{"compound": "HgPt2S3", "space_group": "P-3m1", "method": "r2SCAN", "crystal density [g/cc]": 9.80, "formation energy with respect to competing phases [meV/atom]": -1, "atomization energy per atom [eV atom⁻¹]": 3.89, "DOS(EF) [per eV per atom]": 0.10}
{"compound": "Ga2O3", "space_group": "I4/mmm", "method": "HSE06", "calculated Eg [eV]": 2.5, "observed": "Ga2O3 (C2/m): band gap 4.9 eV (bulk)"}
{"compound": "Lu2Os", "space_group": "I4/mmm", "method": "r2SCAN", "atomic volume [Å³ per atom]": 23}
{"compound": "hexagonal La2O2S", "space_group": "P-3m1", "system": "+4.5% isotropic strain within the (0001) plane", "method": "PBEsol", "atomic volume [Å³ per atom]": 20, "observed": "unstrained La2O2S (P-3m1): volume 19.70 Å³/atom (diffraction)"}
{"compound": "SrMgCoIn4", "space_group": "P4/mmm", "method": "r2SCAN", "crystal density [g/cc]": 6.21, "atomization energy per atom [eV atom⁻¹]": 2.71, "DOS(EF) [per eV per atom]": 0.41}
{"compound": "YAlN2", "space_group": "P3m1", "system": "-1% isotropic strain within the (0001) plane", "method": "PET-OMat-S (machine-learned potential)", "E(ε) − E(0) [meV/atom]": 1.550, "mean in-plane normal stress in the tension-positive convention [GPa]": -1.751}
{"compound": "Al", "space_group": "Fm-3m", "system": "at 12 GPa", "method": "PET-OMAD-S (machine-learned potential)", "longitudinal wave speed cL in a polycrystal [km/s]": 8.075, "transverse sound velocity vt of the polycrystalline aggregate [km/s]": 4.360, "Debye temperature from elastic constants [K]": 595.6, "observed": "Al (Fm-3m) at ambient pressure: longitudinal speed of sound 6260 m/s (from measured elastic properties), transverse speed of sound 3040 m/s (298 K, rolled); Al (fcc, Fm-3m) at ambient pressure: Debye temperature 428 K"}
{"compound": "CrWO4", "space_group": "P2/c", "method": "r2SCAN", "crystal density [g/cc]": 7.83, "atomization energy per atom [eV atom⁻¹]": 6.07, "DOS(EF) [per eV per atom]": 0.25}
{"compound": "A15 Mo3Al", "method": "PBEsol", "unit-cell edge length a [Å]": 4.920, "crystal density [g/cc]": 8.777, "average nearest-neighbour interatomic distance [Å]": 2.533, "shortest Mo–X distance (X in the first shell) [Å]": 2.460, "d_max from Mo to its first coordination shell [Å]": 3.013, "observed": "a = 4.95 Å (A15), density 8.619 g/cm³ (X-ray)"}
{"compound": "antifluorite K2Se", "space_group": "Fm-3m", "method": "GLLB-SC", "calculated smallest valence-to-conduction band gap at the same k-point [eV]": 5.664}
{"compound": "zincblende BeSe", "system": "uniaxially strained by +1.5% along [111]", "method": "PBEsol", "unit-cell edge length a [Å]": 5.152, "crystal density [g/cc]": 4.274, "average nearest-neighbour interatomic distance [Å]": 2.226, "shortest Be–X distance (X in the first shell) [Å]": 2.226, "d_max from Be to its first coordination shell [Å]": 2.245, "mean transverse normal strain [%]": -0.246, "observed": "unstrained BeSe (sphalerite, F-43m): density 4.315 g/cm³; unstrained BeSe (zincblende, F-43m): a = 5.11 Å"}
{"compound": "Al2VO4(PO4)", "space_group": "P-4", "method": "r2SCAN", "ε_inf": 2.33, "lowest zone-center optical phonon frequency [cm-1]": 13, "maximum zone-center phonon frequency with LO-TO splitting [cm-1]": 1213}
{"compound": "SrCdGe2O6", "space_group": "R3", "method": "HSE06", "calculated Eg [eV]": 3.9}
{"compound": "TlTe2", "space_group": "C2/c", "method": "r2SCAN+rVV10", "crystal density [g/cc]": 6.92, "formation energy with respect to competing phases [meV/atom]": 57, "atomization energy per atom [eV atom⁻¹]": 2.58, "DOS(EF) [per eV per atom]": 0.04}
{"compound": "hcp Mg", "space_group": "P63/mmc", "system": "+1.5% biaxial strain in the (10-10) plane", "method": "PBEsol", "remark": "doubtful; without LO-TO splitting", "highest phonon wavenumber at q = 0 (without LO–TO splitting) [cm-1]": 242, "observed": "unstrained Mg (hcp, P63/mmc): highest zone-centre phonon 7.23 THz (290 K, Γ3+ mode, from force-constant fit to measured phonon data)"}
{"compound": "KGeI3", "space_group": "R3m", "method": "LDA", "mh* (harmonic average over directions) [mₑ]": 0.110}